formula  symmetry  case  functional  result  measured
Sr2Sn3Bi3  P-62m, No. 189  -  r2SCAN+rVV10  Vzz at the Bi nucleus -27.2 ×10²¹ V/m²; asymmetry parameter η of the Bi EFG tensor 0.31; size of the Bi NMR quadrupolar coupling CQ 277 MHz; max. NQR freq. (Bi) 45.8 MHz  -
Ba3H2As4O14  C2/c, No. 15  -  r2SCAN  computed smallest direct band-gap energy Eg,dir 4.45 eV  -
Y2MgSe4  Fd-3m, No. 227  -  r2SCAN+rVV10 and r2SCAN  Raman shift Δν̃ of the most intense peak 123 cm⁻¹; integrated intensity of the strongest Raman line as a percentage of the total 74; Raman scattering efficiency S of the strongest mode 280 ×10⁻⁹ per cm per sr; combined scattering efficiency of all Raman-active modes 370 ×10⁻⁹ per cm per sr; average electronic permittivity εel 5.60  -
C4H8CdO6  P21/c, No. 14  -  r2SCAN+rVV10  C46 2.1 GPa  -
Sr2Au7Ga12  P-3, No. 147  -  r2SCAN  resistivity × MFP, worst axis 20.2 ×10⁻¹⁶ Ω m²  -
Ba2Mg12Pt7  P-6, No. 174  -  r2SCAN  density of states at the Fermi energy including spin-orbit interaction 0.35 per eV per atom  -
BaNpCl6  R-3  -  r2SCAN+rVV10  effective density of states for holes at T = 300 K 1.1e+21 cm^-3; energy separation to the next valence band of the same spin 0.00 eV; absolute VBM↑–VBM↓ separation 1.11 eV  -
CaLaPtAu  F-43m  -  r2SCAN  Ca 3d contribution to N(EF) in states per eV per Ca atom 0.28; La 5d contribution to N(EF) in states per eV per La atom 1.03; La 4f contribution to N(EF) in states per eV per La atom 0.082; Pt 5d contribution to N(EF) in states per eV per Pt atom 0.19; Au 5d contribution to N(EF) in states per eV per Au atom 0.078  -
ordered W0.5Mo0.5O3  R3m, No. 160  +2% uniaxial strain along [0001]  r2SCAN  volume 14 A^3/atom  -
LaCuMgTe3  P21/m, No. 11  -  HSE06  ε∞ 8.83; index of refraction 2.97; Δn 0.243; normal-incidence reflectance below the band gap 0.246; optical polarizability 28.9 Å³ per formula unit  -
InRuO4  P2/c, No. 13  -  r2SCAN  energy separation to the next valence band of the same spin 0.15 eV  -
Sc8Ni2Ir  C2/m, No. 12  -  r2SCAN  electronic DOS at the Fermi energy 0.77 per eV per atom  -
YMgPO2N2  Pnma  -  an estimate of Ce³⁺'s light (PBEsol ΔSCF and a learned potential's force constants)  estimated Stokes shift of the Ce³⁺ emission 0.24 eV; estimated bandwidth of each component of the Ce³⁺ emission doublet at 300 K 222 meV  -
GaAlSn  P21/m  -  r2SCAN  mean Bader effective charge QB of Ga -0.51 e; mean Bader effective charge QB of Al 0.67 e; mean Bader effective charge QB of Sn -0.16 e  -
ordered ZnSiAs1.5P0.5(11-1) slab  C2, No. 5  terminated by ZnSiAsP over SiAs, from the bulk band edges  r2SCAN  surface electron affinity χ 3.9 eV  -
SnPO4  P21/c, No. 14  -  r2SCAN  C46 2.7 GPa  -
Ru2TaIn  P4/mmm, No. 123  -  r2SCAN  Vzz at the Ru nucleus -3.13 ×10²¹ V/m²; asymmetry parameter η of the Ru EFG tensor 0.36; size of the Ru NMR quadrupolar coupling CQ 34.8 MHz; max. NQR freq. (Ru) 10.2 MHz; Vzz at the Ta nucleus -9.01 ×10²¹ V/m²; asymmetry parameter η of the Ta EFG tensor 0.00  -
Li3Ce2PuS6  C2/m  -  r2SCAN  on-site magnetic moment m_Ce 1.00 μ_B; on-site magnetic moment m_Pu 4.71 μ_B  -
CoSO4  F-43m, No. 216  -  r2SCAN+U  hull distance 131 meV/atom; mass per unit volume 2.12 g/cm^3  CoSO4 (phase not stated): density = 3.71 g/cm³ (298 K)
Ba(IO3)2  C2/c, No. 15  -  r2SCAN  root-mean-square displacement of Ba along one axis at 0 K 0.040 Å; root-mean-square displacement of I along one axis at 0 K 0.039 Å; root-mean-square displacement of O along one axis at 0 K 0.068 Å  -
V2Se3  C2/m, No. 12  -  r2SCAN+D3(BJ)  volume 19 A^3/atom  -
BaCa3Se4  P63/mmc  at 600 K  r2SCAN+rVV10  frequency at which the normalised accumulated lattice thermal conductivity for 100 nm crystallites reaches 50% 78 cm⁻¹; frequency at which the normalised accumulated lattice thermal conductivity for 100 nm crystallites reaches 90% 127 cm⁻¹  -
NaLiSnBr4  Imma, No. 74  Sn-119 Moessbauer spectrometry  r2SCAN+rVV10  Sn Mössbauer shift δ (w.r.t. CaSnO3 or SnO2) 4.27 mm/s; quadrupole splitting (QS) at the Sn site 0.29 mm/s; Vzz at the Sn nucleus -3.46 ×10²¹ V/m²; asymmetry parameter η of the Sn EFG tensor 0.07  -
La6Ti3S14(10-10) slab  P3, No. 143  terminated by S over S, La, TiS and LaS, from the bulk band edges  r2SCAN  surface electron affinity χ 3.9 eV  -